crystal & symmetry & system & lab value & theory & remark & result \\
\hline
Cs3PtH5 & P4/mbm & - & - & r2SCAN meta-GGA & - & crystallographic density Dx 4.80 g/cm3; signed distance to the hull of all other phases (positive above) 3 meV atom⁻¹; cohesive energy (E_coh) 2.59 eV/atom \\
fluorite-type NbH2 & Fm-3m & - & - & revPBE & - & density of states N(E) averaged over approximately EF ± 0.2 eV 0.342 states/eV per atom; average band velocity magnitude at EF 5.298 10⁵ m/s \\
hexagonal AgCu2Al & P-6m2 & in the AgCu2Sn lattice & - & rev-vdW-DF2 & doubtful & average band velocity magnitude at EF 9.299 10⁵ m/s \\
orthorhombic ScCuSn & Pnma & (101) facet & - & r2SCAN meta-GGA & - & ΔE_ads of undissociated CH4 at the r²SCAN level -0.23 eV \\
TaNi2Zn & Fm-3m & - & - & r2SCAN meta-GGA & - & V/N 12.8 Å^3/atom \\
tetragonal Ti2RhCu & P4mm & - & - & DFT (PBE) & doubtful: it includes the strain energy of another functional's geometry & formation energy from the elements -0.35 eV/atom \\
tetragonal LiBF4 & I41/amd & - & LiBF4 (P3121): density = 1.967 g/cm³ & r2SCAN meta-GGA & - & crystallographic density Dx 2.72 g/cm3; signed distance to the hull of all other phases (positive above) 31 meV atom⁻¹; cohesive energy (E_coh) 5.02 eV/atom \\
orthorhombic Sc2Ni2In & Cmmm & - & - & r2SCAN meta-GGA & - & theoretical energy band gap 0.00 eV \\
C15 LaRh2 & - & - & volume = 18.49 Å³/atom (diffraction) & PET-OMat-S (machine-learned potential) & - & V/N 19.0 Å^3/atom \\
wurtzite BeO & P63mc & at 5 GPa & BeO (P63mc) at ambient pressure: volume = 6.90 Å³/atom (diffraction) & DFT-LDA & - & V/N 6.5 Å^3/atom \\
orthorhombic MgMn4O8 & Imm2 & - & - & r2SCAN+U & - & crystallographic density Dx 4.30 g/cm3; signed distance to the hull of all other phases (positive above) 60 meV atom⁻¹ \\
cubic ScMg4Rh6P6 & Im-3m & - & - & a learned potential, Reuss's bound at 300 K, on a structure that the potential relaxed and DFT didn't & - & MLIP-predicted bulk modulus (Reuss average) at 300 K 146.5 GPa \\